When Bi2SnSe4 (Cmcm, no. 63) is calculated with r2SCAN+rVV10 shifted to the HSE06 gap, the calculated E_onset − E_g is 0.46 eV, the photon energy at which the direct absorption coefficient reaches 10 μm⁻¹ is 1.63 eV, the absorption coefficient at 589 nm from direct transitions is 52 per μm and the photovoltaic efficiency limit of a 0.5 μm film from direct optical transitions is 20.1 %. When a native Cd interstitial (Cd_i) in Cd4ZnTe5 (R3m, no. 160) is calculated with r2SCAN+rVV10 with HSE06 band edges, the unpaired-electron count n_unp at a net charge of +2 is 0.00, the unpaired-electron count n_unp at a net charge of +1 is 1 and the unpaired-electron count n_unp at a net charge of 0 is 0.00. We ran PBEsol on YAl2Ge2 (P-3m1, no. 164) and found that its volume per atom is 20.3 Å3/atom. In the lab, it shows a volume of 20.52 Å³/atom (diffraction). We ran r2SCAN on Hf2TiSiO8 (I-4m2, no. 119) and found that its lowest optical-branch frequency at the BZ center (negative for an imaginary mode) is 109.8 1/cm, its average lattice thermal conductivity at 300 K is 5.282 W/(m K), its κ_lat ⊥ c at 300 K is 5.143 W/(m K), its c-axis κ_lat at 300 K is 5.561 W/(m K) and its Tr(κ_L)/3 at 300 K with zero isotopic mass variance is 5.296 W/(m K). We ran r2SCAN on Ba3CuTi2O8 (C2/m, no. 12) and found that its local magnetic moment on Cu is 0.70 μ_B. When the (110) facet of Heusler YAu2In is calculated with the study of adsorption in BEEF-vdW (on RPBE's structures), the BEEF-vdW ensemble uncertainty in the H adsorption energy is 0.13 eV, the BEEF-vdW ensemble uncertainty in the S adsorption energy is 0.24 eV and the BEEF-vdW error estimate for the adsorption energy of hydrogen relative to that of sulfur is 0.19 eV. We ran r2SCAN with HSE06 band edges on interstitial H in NbO(AsO4) (P4/n) (in the growth that favours it most) and found that its defect formation enthalpy with the Fermi energy at midgap is -0.14 eV. When Ta5Mn (P4/mmm, no. 123) is calculated with r2SCAN, the N_5d(E_F) of Ta in states/(eV·Ta atom) is 0.71 and the N_3d(E_F) of Mn in states/(eV·Mn atom) is 0.49. When the Lu/β-Ga2O3 (-201) interface is calculated with r2SCAN, the interface energy is -8.90 J/m^2. When Mg2BrI3 (Pm, no. 6) is calculated with MACE-MPA-0+D3(BJ) (machine-learned potential), the volume per atom is 32.6 Å3/atom. We ran r2SCAN on the (1-11) facet of SrCa7Zn24O32 (P1, no. 1) and found that its surface formation energy is 0.77 J/m^2. When Rb3ReO4 (Imm2) is calculated with r2SCAN, the calculated band gap is 2.17 eV.